Calculated properties

- O2Mn2F9 in C2/c: HSE sizes of the largest moments within atomic spheres (Mn) 2.46 μB, sizes of the largest moments within atomic spheres (O) 0.29 μB
- Sr3Mn2ZrO9 in P-3m1: HSE sizes of the largest moments within atomic spheres (Mn) 2.56 μB
- Co6OF11 in C2: HSE sizes of the largest moments within atomic spheres (Co) 2.89 μB, sizes of the largest moments within atomic spheres (O) 0.34 μB
- MoLiNaBr6 in P-31c: HSE sizes of the largest moments within atomic spheres (Mo) 1.54 μB
- ScNiSr3O6 in C2/c: HSE sizes of the largest moments within atomic spheres (Ni) 0.88 μB
- cobalt antimonate in P4_2/mnm: HSE sizes of the largest moments within atomic spheres (Co) 2.63 μB; vs expt.: ordered moment = 3.3 μB (powder, for Co, neutron diffraction)
- PaFeNi2O6 in R3: HSE sizes of the largest moments within atomic spheres (Fe) 4.04 μB, sizes of the largest moments within atomic spheres (Ni) 1.69 μB, sizes of the largest moments within atomic spheres (O) 0.11 μB
- Cu2K2CsCl7 in I4/mmm: HSE sizes of the largest moments within atomic spheres (Cu) 0.70 μB
- TiRbI3 in P1: HSE sizes of the largest moments within atomic spheres (Ti) 1.65 μB
- barium cobalt orthosilicate in P6_3: HSE sizes of the largest moments within atomic spheres (Co) 2.51 μB
- Cu2AlCrO4 in P-3m1: HSE sizes of the largest moments within atomic spheres (Cr) 2.43 μB
- V2FeO5 in Cmcm: HSE sizes of the largest moments within atomic spheres (Fe) 3.96 μB, sizes of the largest moments within atomic spheres (V) 1.37 μB, sizes of the largest moments within atomic spheres (O) 0.13 μB